Computed values

WO2I2 in P4/mmm by r2SCAN+rVV10 => volume 27 Å3/atom
monoclinic Co7Ge3 in C2/m, No. 12 by r²SCAN => volume 12 Å3/atom
trigonal VPuInCl6 in P-31c, No. 163 by r2SCAN+U => volume 31 Å3/atom
tetragonal Fe2As in P4/nmm, No. 129 by BEEF-vdW => volume 14 Å3/atom; vs observed: volume 13.10 Å³/atom (diffraction)
Heusler SnZrPd2 by BEEF-vdW => volume 19 Å3/atom
K5LiO2S in P4/mmm by r2SCAN+rVV10 => volume 26 Å3/atom
tetragonal Pd4YCaSi2P2 in P4mm, No. 99, 1:1 superlattice by SevenNet-l3i5 (machine-learned potential) => volume 17 Å3/atom
rutile HfO2 in P42/mnm, No. 136, +2% (001) biaxial strain by LAK => volume 13 Å3/atom; vs observed: unstrained HfO2 (P21/c): volume 11.53 Å³/atom (diffraction)
Sr5Zn2Ga in I4/mcm by r²SCAN => volume 36 Å3/atom
trigonal Al2GaP3 in P3m1, No. 156, at p = 2 GPa by PET-OMat-S (machine-learned potential) => volume 20 Å3/atom
tetragonal BiIn2Pt4Ti4Sb in I-4, No. 82, +1.5% [110] uniaxial strain by r²SCAN => volume 20 Å3/atom
CsCl-type InLa in Pm-3m by PET-OMAD-S (machine-learned potential) => volume 29 Å3/atom
SrGe2F6 in C2/c by r²SCAN => volume 19 Å3/atom
orthorhombic Cd2SrNaF8 in Pmmm, No. 47 by r²SCAN => volume 14 Å3/atom
trigonal Ga2CuSc3 in P-3m1, No. 164 by r²SCAN => volume 18 Å3/atom
orthorhombic Fr2SiP2 in Ibam, No. 72 by r2SCAN+rVV10 => volume 34 Å3/atom
La2Co12P7 in P-6 by r²SCAN => volume 13 Å3/atom
orthorhombic Zn4HfY in Pmmm, No. 47 by r²SCAN => volume 18 Å3/atom
monoclinic ZnNiNa2O4 in P2/m, No. 10, -1.2% [100] uniaxial strain by r²SCAN => volume 10 Å3/atom
tetragonal SnZr2Sb3 in P-4m2, No. 115 by r²SCAN => volume 24 Å3/atom
cubic Sn3Y by r²SCAN => volume 26 Å3/atom
beta-ZrBaF6 by vdW-DF-cx (remark: doubtful: it relaxed to a cell whose proportions differ from the given one's by over 8%) => volume 14 Å3/atom; vs observed: volume 15.02 Å³/atom (293 K, diffraction)
orthorhombic Rh3V13 in Amm2, No. 38 by r²SCAN => volume 13 Å3/atom
Ba2BiNbO6 in C2/m by MACE-MPA-0+D3(BJ) (machine-learned potential) => volume 16 Å3/atom